First-principles data

Rb2EuP4O12 (space group I-4, #82) by r2SCAN -> VB1–VB2 splitting in the spin channel of the VBM 0.02 eV
Ba2Fe2N3 (space group Cmce, #64), (110) face, top layer a half layer of N, then Ba by r2SCAN -> mean in-plane tensile surface stress -1.0 N/m
Ag4AuZn3 (space group Pmm2) by r2SCAN -> calculated band gap with SOC 0.00 eV
CoZnSi (space group P21/m) by PBEsol -> Debye temperature from elastic constants 464.8 K
Li3NbO4 (space group I4/mmm, #139), pressurized to 1.5 GPa by r2SCAN -> calculated Eg^dir 1.662 eV
BiGa2BO6 (space group C2/c, #15) by r2SCAN -> zz component of the Bi electric-field-gradient tensor in its principal axis system -24.9 ×10²¹ V/m², EFG asymmetry parameter η at the Bi site 0.95, magnitude of e²qQ/h at the Bi site 254 MHz, Bi NQR frequency ν_NQR (highest line) 39.1 MHz, zz component of the Ga electric-field-gradient tensor in its principal axis system 9.09 ×10²¹ V/m², EFG asymmetry parameter η at the Ga site 0.23
Pt2CuAu6 (space group C2/m, #12) by r2SCAN -> Pt 5d orbital occupancy per atom 9.2, Pt 5d-band center vs. EF (occupied states) -2.62 eV, Cu 3d orbital occupancy per atom 9.8, Cu 3d-band center vs. EF (occupied states) -2.26 eV, Au 5d orbital occupancy per atom 9.7, Au 5d-band center vs. EF (occupied states) -4.42 eV
Tl4V2O7 (space group P-3m1) by r2SCAN -> mean atomic volume 18.3 Å³/atom; vs experiment: volume = 18.17 Å³/atom (293 K, diffraction)
Na3PaS4 (space group Cmmm, #65) by r2SCAN -> formation enthalpy -1.67 eV/atom
CaGaAlSe2S2 (space group P2_1, #4), ε_biax = -1.6% in the (010) plane by r2SCAN -> lowest optical-branch frequency at the BZ center (negative for an imaginary mode) 24.08 cm^-1, relative permittivity εr (electronic contribution, averaged over directions) 5.073, static refractive index n(0) averaged over directions 2.252
HfNi14Ga (space group P4/mmm) by r2SCAN -> DOS at EF with SOC 1.08 per eV per atom
BaPd3Sn2 (space group P6mm, #183), (11-21) face, top layer Pd, then Pd2Sn2 by r2SCAN -> E_vac − EF 4.05 eV
Na2BeGeO4 (space group P2_1/c, #14), absolute temperature 300 K by r2SCAN -> upper cut-off frequency enclosing 50% of the integrated spectral thermal conductivity κ(ω) for 100 nm grains 78 cm^-1, upper cut-off frequency enclosing 90% of the integrated spectral thermal conductivity κ(ω) for 100 nm grains 238 cm^-1
ZrSnTe4 (space group P2/m), sheet, 2 layers by LDA -> cleavage energy Ecl 0.34 J/m²
Nb2V3B6 (space group Cmmm, #65) by r2SCAN -> PDOS(EF) of niobium 4d orbitals per eV per atom of Nb 0.39, PDOS(EF) of vanadium 3d orbitals per eV per atom of V 0.83, PDOS(EF) of boron 2p orbitals per eV per atom of B 0.053
triclinic CuWO4, absolute temperature 600 K by r2SCAN -> median mean free path of heat carriers 16 nm, κ-weighted median phonon speed 2.6 km/s, median phonon scattering time for heat-carrying modes 5.1 ps
CoPtAl2 (space group P4/mmm, #123) by r2SCAN -> average Co Bader charge -1.87 e, average Pt Bader charge -2.17 e, average Al Bader charge 2.02 e
B6O (space group R-3m) by r2SCAN+rVV10 -> bulk modulus B0 238 GPa; vs experiment: bulk modulus = 181 GPa
PbHg5S6 (space group P3m1, #156) by PET-OMat-S (machine-learned potential) -> formation enthalpy -0.16 eV/atom
Hf3Co6B3Si2Ge (space group Fmm2, #42), (001)-plane biaxial strain: -2.25%, cell clamped out of plane by HSE06 -> calculated band gap 0.00 eV
TaNi7Pt4 (space group P-1, #2) by r2SCAN -> absolute local spin moment on Pt including SOC 0.19 Bohr magnetons, total spin magnetic moment with spin-orbit coupling 4.47 μB per formula unit
Cu3CdFe4O12 (space group Im-3) by r2SCAN+U -> zz component of the Fe electric-field-gradient tensor in its principal axis system -3.11 ×10²¹ V/m², EFG asymmetry parameter η at the Fe site 0.42, zz component of the O electric-field-gradient tensor in its principal axis system -10.1 ×10²¹ V/m², EFG asymmetry parameter η at the O site 0.35, magnitude of e²qQ/h at the O site 6.24 MHz, O NQR frequency ν_NQR (highest line) 1.83 MHz
Si5C (space group Fmmm, #69) by HSE06 -> calculated band gap 0.00 eV
HfZr3O8 (space group C2/m) by AM05 (remark: doubtful) -> effective mass of electrons 0.77 m_0